Computed values

[PBEsol+DMFT] InMoN2 (Pmm2, orthorhombic): electronic heat capacity coefficient γ = 4.460 mJ/(mol K²)
[PBEsol+DMFT] Zr3NiO (Cmcm), +1.5% biaxial strain in the (010) plane: electronic heat capacity coefficient γ = 9.120 mJ/(mol K²)
[PBEsol+DMFT] Ni2Cu (P-3m1, trigonal), +1.5% isotropic strain within the (0001) plane: electronic heat capacity coefficient γ = 42.69 mJ/(mol K²)
[PBEsol+DMFT] LaRu2Sb2 (I4/mmm, tetragonal): electronic heat capacity coefficient γ = 7.745 mJ/(mol K²)
[PBEsol+DMFT] NbGe2 (I4/mmm, tetragonal), at the lattice parameters of WGe2: electronic heat capacity coefficient γ = 2.127 mJ/(mol K²); vs expt.: NbGe2 (P6222): Sommerfeld coefficient 7.35 mJ/(mol K²) (by heat capacity, on a single crystal)
[PBEsol+DMFT] Ta2Ti2GeSi (P4mm, tetragonal): electronic heat capacity coefficient γ = 9.102 mJ/(mol K²)
[PBEsol+DMFT] Ti4NiAg (P4/mmm, tetragonal): electronic heat capacity coefficient γ = 13.206 mJ/(mol K²)
[PBEsol+DMFT] TaMnC (P-62m, hexagonal): electronic heat capacity coefficient γ = 5.319 mJ/(mol K²)
[PBEsol+DMFT] Ti3IrO(110) (Cmcm, orthorhombic), 5.7 Å slab: electronic heat capacity coefficient γ = 10.305 mJ/(mol K²)
[PBEsol+DMFT] TaRuFeIn (F-43m, cubic): electronic heat capacity coefficient γ = 1.828 mJ/(mol K²)
[PBEsol+DMFT] Pt5NiGeSi2 (I-4m2): electronic heat capacity coefficient γ = 6.867 mJ/(mol K²)
[PBEsol+DMFT] V4WCr (P4/mmm): electronic heat capacity coefficient γ = 22.020 mJ/(mol K²)
[PBEsol+DMFT] NbWC (P3m1, trigonal): electronic heat capacity coefficient γ = 2.688 mJ/(mol K²)
[PBEsol+DMFT] Ni3ZnC (Pm-3m, cubic): electronic heat capacity coefficient γ = 12.160 mJ/(mol K²)
[PBEsol+DMFT] Lu2FeIn (P4/mmm), on the lattice of Sc2FeIn: electronic heat capacity coefficient γ = 5.176 mJ/(mol K²)
[PBEsol+DMFT] SnVMoS6 (P3m1, trigonal), under an applied pressure of 2 GPa: electronic heat capacity coefficient γ = 24.363 mJ/(mol K²)